DFT results

Q: What does r2SCAN meta-GGA give for palladium ditelluride (Pa3̄, No. 205)?
A: The nearest-neighbour bond length d(Pd–Te) is 2.76 Å.

Q: What does r2SCAN meta-GGA give for γ-tellurium dioxide (shear strain of +3% between the [010] and [001] directions)?
A: The lowest q = 0 optical phonon frequency ν_opt (minus sign if imaginary) is 53.73 cm^-1, the average high-frequency dielectric constant is 4.564 and the directionally averaged long-wavelength refractive index is 2.136.
Experiment gives unstrained TeO2 (alpha, tetragonal paratellurite, P41212) an electronic permittivity of 5.38 (single crystal, along c, 300 K, FT-IR reflectance). Experiment gives unstrained TeO2 (phase not stated) a refractive index of 2.26 (at 633 nm, circularly polarised light).